Experimentally, AlSrSiH (P3m1) has a band gap of 0.63 eV (powder, optical absorption). We ran HSE06 on AlSrSiH (P3m1) and found that its computed band-gap energy is 1.1 eV.

We ran r²SCAN on Pt$_3$La$_2$ (Cmce) and found that its intraband plasma frequency is 2.17 eV, its Fermi velocity v$_F$ (rms) is 2.99 ×10⁵ m/s, its resistivity–mean free path product (ρλ) is 34.9 ×10⁻¹⁶ Ω m², its lowest free-carrier plasma energy is 1.92 eV, its maximum plasma frequency is 2.54 eV and its resistivity × MFP along the best axis is 25.6 ×10⁻¹⁶ Ω m².

When ZnBa$_2$Ge (P2$_1$/m) is calculated with r²SCAN, the Fermi-level density of states is 0.21 per eV per atom.

We ran r²SCAN on Ir$_3$VZr$_2$ (P6$_3$/mmc) and found that its magnitude of the V quadrupole coupling constant is 5.56 MHz and its frequency of the uppermost V NQR line is 1.19 MHz.

When MoSb$_2$O$_6$ (P-1) is calculated with r²SCAN, the energy above the ground-state hull is 0.0 meV/atom, the crystal binding energy relative to isolated atoms is 4.81 eV/atom, the calculated density is 5.60 g/cc and the E$_{form}$ (SOC) is -1.718 eV/atom.

When S replacing Br (2-fold site) in CsBr$_3$ (R-3m) (site fraction 1/24) is calculated with r2SCAN+rVV10, the total magnetization of the cell is 1 Bohr magnetons and the maximum local spin moment is 0.533 Bohr magnetons.

When Hf replacing Y in CoYO$_3$ (Pnma) (assuming phase equilibrium with the bulk decomposition products) is calculated with r2SCAN with HSE06 band edges, the defect formation energy at mid-gap is 0.20 eV.

When Bi$_2$SnHg (Fm-3m) (external pressure of 4.5 GPa) is calculated with r²SCAN (remark: doubtful), the D(E) averaged from about 0.2 eV below to about 0.2 eV above E$_F$ is 0.615 states/eV per atom and the mean Fermi speed is 8.991 10⁵ m/s.

We ran r²SCAN on InAg$_2$Ta (P2/m) and found that its lowest ω$_{opt}$(Γ) (< 0 if imaginary) is 10.87 cm⁻¹.

When CuGa3O5 (Pnma) is calculated with r²SCAN, the formation enthalpy is -1.8 eV/atom.

When Tl$_2$CdTe$_2$O$_6$ (C2/m) is calculated with r2SCAN+rVV10 shifted to the HSE06 gap, the RI (long-wavelength limit) is 2.24, the electronic part of the relative permittivity (ε$_{el}$) is 5.00, the optical constant n at 589 nm is 2.36, the long-wavelength refractive-index anisotropy is 0.139, the refractive-index anisotropy at 589 nm is 0.174 and the direct optical absorption onset E$_{onset}$ at 1 μm⁻¹ is 2.96 eV.

We ran r2SCAN with spin–orbit coupling on valence-band holes in ScYO$_3$ (Ibca) and found that its peak relaxation-time-normalized power factor at 300 K is 11 ×10¹⁰ W/(m K² s), its peak relaxation-time-normalized power factor at 600 K is 14 ×10¹⁰ W/(m K² s) and its peak relaxation-time-normalized power factor at 900 K is 16 ×10¹⁰ W/(m K² s).